| formula | space group | system | measured | theory | remark | result |
|---|---|---|---|---|---|---|
| Al1 Sc2 Zr1 (112) surface | I4/mmm | - | - | DFT (PBE) | - | work function 3.77 eV |
| Al1 B2 N2 P1 | P3m1 | - | - | r2SCAN meta-GGA | - | formation energy -0.73 eV/atom |
| Pt3Ag3In8Al4 | P4/mmm | - | - | r2SCAN meta-GGA | - | volume 21.2 Å³/atom |
| Ir2 Li1 Mg1 | Imm2 | - | - | r2SCAN meta-GGA | - | formation energy -0.25 eV/atom |
| K1 Li1 Te2 Zn1 | I-4m2 | - | - | r2SCAN meta-GGA | - | density 4.24 g/cm³; energy above competing phases -11 meV/atom; cohesive energy 2.70 eV/atom |
| ordered Sc0.5In0.5N | R-3m | - | - | PET-OMAD-S (machine-learned potential) | - | lowest optical phonon at the zone centre (negative if imaginary) 145.9 cm⁻¹; mean lattice thermal conductivity at 300 K 10.85 W/(m K); lattice thermal conductivity across the c axis at 300 K 11.87 W/(m K); lattice thermal conductivity along the c axis at 300 K 8.819 W/(m K); mean lattice thermal conductivity at 300 K with a single isotope of each element 10.86 W/(m K) |
| Mg2 Si1 Zn3 | P6_3/mmc | - | - | r2SCAN meta-GGA | - | calculated band gap 0.00 eV |
| Au1 K1 Te1 | P6_3/mmc | - | volume = 30.36 Å³/atom (diffraction) | DFT (PBE) | - | volume 32.9 Å³/atom |
| F4 O4 Zr3 | P-43m | - | - | r²SCAN, for one domain at 0 K | - | size of the longitudinal piezoelectric coefficient d along c 0.0 pC/N |
| BaTeO3 | R3c | - | - | HSE06 hybrid DFT | - | magnetic moment 0.00 μB/atom |
| antifluorite magnesium germanide | Fm-3m | pressurized to 4.5 GPa | Mg2Ge (antifluorite, Fm-3m) at ambient pressure: a = 6.385 Å, density = 3.08 g/cm³ | DFT (PBEsol) | - | lattice constant a 6.209 Å; density 3.365 g/cm³; mean distance to the nearest neighbour 2.688 Å; shortest distance from Mg to its first shell of neighbours 2.688 Å; longest distance from Mg to its first shell of neighbours 2.688 Å; change in volume -7.074 % |
| TcAl2 | P-1 | - | - | r2SCAN meta-GGA | - | volume 14.2 Å³/atom |
| delafossite CuAlO2 | R-3m | -1% biaxial strain in the (0001) plane | unstrained CuAlO2 (delafossite, R-3m): highest zone-centre phonon = 767 cm⁻¹ (powder, Raman spectroscopy) | DFT (PBEsol) | without LO-TO splitting | highest zone-center phonon 760 cm-1 |
| ordered CdAs0.5P1.5 | Pc | - | - | r²SCAN+rVV10 | - | density 4.51 g/cm³; energy above competing phases 20 meV/atom; cohesive energy 2.87 eV/atom |
| ordered W0.5Mo0.5O3 | P4mm | pressurized to 3 GPa | - | DFT (PBE) | without LO-TO splitting | highest zone-center phonon 1005 cm-1 |
| Co6 Fe11 Th2 | R-3m | - | - | r2SCAN meta-GGA | - | formation energy -0.06 eV/atom |